DFT results

compound & space group & system & functional & remark & result & experimental value \\
\hline
barium lutetium bismuth oxide Ba2LuBiO6 & R-3 & - & r2SCAN & - & principal EFG component Vzz at the O site 8.35 ×10²¹ V/m²; quadrupole asymmetry parameter for oxygen 0.05; magnitude of the O quadrupole coupling constant 5.17 MHz; highest NQR transition frequency for O 1.55 MHz & - \\
Mn2Sr2BaSi4O14 & C2 & - & r2SCAN+U & - & CBM effective mass 6.50 m_e & - \\
intermetallic Nb2Mn & I4/mmm & - & r2SCAN & - & density of electronic states g(E) within roughly 0.2 eV on either side of the Fermi level 0.479 states/eV per atom; mean Fermi velocity ⟨vF⟩ 6.005 10⁵ m/s & - \\
Ta2W4Mo & R-3m & -1.2% uniaxial strain along [0001] & PBEsol & - & density of electronic states g(E) within roughly 0.2 eV on either side of the Fermi level 0.401 states/eV per atom; total energy per atom referenced to zero strain 2.295 meV/atom; uniaxial stress (+ tensile, − compressive) -3.790 GPa & - \\
intermetallic ZrTi2Ni9 & R3m & - & r2SCAN & - & volume 11.9 Å³ per atom & - \\
Be3Si2O7 & P21 & - & r2SCAN & - & calculated minimum direct energy gap 6.81 eV & - \\
intermetallic Sc2CoNi & P4/mmm & - & r2SCAN & metallic, and in good metals electrons carry most of the heat & bulk/shear modulus ratio 1.73; longitudinal wave velocity 5.86 km/s; shear sound velocity 3.35 km/s; Debye velocity 3.73 km/s; Debye temperature 443 K; κph,min 1.1 W m⁻¹ K⁻¹ & - \\
intermetallic YZr2Au & P4mm & keeping the YZr2Ni lattice & PBEsol & - & electron-phonon resistivity at 300 K 52.4 uOhm cm & - \\
CS2 & P42/mnm & - & RPA@r2SCAN & - & heat of formation 0.21 eV atom⁻¹ & - \\
NdCoSi2 & Cmcm & - & r2SCAN & - & ΔSC (no 4f moments) 0.37 meV; pairing gap spread in the absence of 4f magnetic moments 54 %; superconducting penetration depth λL (4f moments omitted) 57 nm; SC coherence length (4f electrons treated as nonmagnetic) 190 nm; γ (with electron-phonon mass enhancement) 6.9 mJ/(K² mol of formula units); electronic density of states N(EF) for both spin directions 0.46 per eV per atom & - \\
barium strontium niobium oxide Ba3SrNb2O9 & P63/m & Vac_O^0, 6h position, fractional coordinates 0.48, 0.04, 0.25, under oxygen-rich conditions & r2SCAN & - & formation energy 5.64 eV & - \\
Sr2FeMoO6 & I4/m & - & HSE06 & - & calculated bandgap 0.00 eV & band gap = 0 eV (tetragonal double perovskite, metallic, no gap) \\
1T-MoS2 & P-3m1 & - & r2SCAN+rVV10 & - & volume 17.9 Å³ per atom & MoS2 (R3m): volume = 17.68 Å³/atom (diffraction) \\
Sr3Ba3Sb2N2 & P63/mmc & C_Sb, position 2a, x/a = 0, y/b = 0, z/c = 0 & r2SCAN+rVV10 with HSE06 band edges & - & luminescence band width at room temperature for capture of a hole by the defect with charge -1 0.31 eV & - \\
potassium nickel chloride K6NiCl8 & Fm-3m & - & r2SCAN+U+rVV10 & - & asymptotic Curie temperature -0.83 K & - \\
francium ruthenium fluoride FrRuF6 & R-3 & - & PBEsol & doubtful: two programs disagree under PBEsol & heat of formation -2.14 eV atom⁻¹ & - \\